First-principles data

CaCuO2 [P4/mmm], -1% biaxial strain in the (100) plane
functional: PBE+D3(BJ)
electronic density of states near the Fermi level (within about 0.2 eV): 0.180 states/eV per atom
Fermi velocity averaged over the Fermi surface: 6.559 10⁵ m/s
strain energy per atom: 2.210 meV/atom

Li2Mg2In [I4/m]
functional: r²SCAN, for the best-conducting or the mean polarisation
remark: above a zero of ε1 at 1.39 eV that is too damped to count
lowest plasmon energy (best-conducting or mean polarization): 11.20 eV

MoCu2Al [F-43m, #216], fixed NiCu2Al cell
functional: GGA-PBE
electronic density of states near the Fermi level (within about 0.2 eV): 1.022 states/eV per atom
Fermi velocity averaged over the Fermi surface: 2.102 10⁵ m/s

V4SeS3 [P63/mmc, #194]
functional: r2SCAN meta-GGA
largest atom-resolved magnetic moment: 2.29 Bohr magnetons
μ0M: 0.00 T
lowest energy among non-FM spin configurations, referenced to FM: -311 meV per magnetic atom

Zr2SeS2 [C2/m, #12]
functional: r2SCAN meta-GGA
mass per unit volume: 5.07 g/cm³
energy above the convex hull of competing phases: 50 meV/atom
cohesive energy: 5.69 eV/atom
D(EF): 0.41 per eV per atom

Ni2ZnB [C2/m, #12]
functional: r2SCAN meta-GGA
mass per unit volume: 8.15 g/cm³
energy above the convex hull of competing phases: -4 meV/atom
cohesive energy: 4.53 eV/atom
D(EF): 0.34 per eV per atom

CsAgF6 [R-3, #148]
functional: r2SCAN meta-GGA
mass per unit volume: 4.19 g/cm³
energy above the convex hull of competing phases: -25 meV/atom

Cs3NiO2(O2)2 [P-1]
functional: r²SCAN+U
calculated Eg: 0.53 eV

Li3MgPd2Si2 [R3m, #160]
functional: GGA-PBEsol
magnetic moment per atom: 0.00 Bohr magnetons per atom

La2WO6 [I-42m, #121]
functional: r2SCAN meta-GGA
volume: 16.6 Å³ per atom
observed: La2WO6 (Pmn21): volume 15.04 Å³/atom (298 K, diffraction)

lead diiodide [R-3, #148]
functional: HSE06 hybrid DFT
calculated Eg (direct): 3.06 eV
observed: PbI2 (P-3m1): band gap 2.4 eV (approximate)

silver hexacyanoiridate(III) [Im-3m, #229]
functional: r2SCAN meta-GGA
formation energy from the elements: 0.33 eV/atom

NbVC [P3m1, #156]
functional: GGA-PBEsol
remark: without LO-TO splitting
top zone-centre optical mode: 654 1/cm

Pd2AuSbSn [P3m1, #156]
functional: r2SCAN meta-GGA
electronic density of states near the Fermi level (within about 0.2 eV): 0.362 states/eV per atom
Drude plasma energy ħω_p averaged over directions: 5.439 eV
free-carrier plasma energy in the ab plane: 5.602 eV
ωp ∥ c: 5.098 eV
product of resistivity and electron mean free path, averaged over directions: 13.28 10⁻¹⁶ Ω m²
ρλ perpendicular to the c-axis: 12.65 10⁻¹⁶ Ω m²

NdNiGe [P4/nmm, #129]
functional: a learned potential, on a structure that the potential relaxed and DFT didn't
mean atomic volume of the structure optimised with a machine-learned potential and not with DFT: 19.33 Å³ per atom
MLFF formation energy E_form of the MLFF-optimised structure without DFT re-optimisation: -0.739 eV/atom
machine-learned force field energy above the hull of competing phases (MLFF-optimised geometry, not optimised by DFT): 35 meV/atom

C5Cl5 [Cm, #8]
functional: r²SCAN+rVV10
lattice energy: 77.8 kJ/mol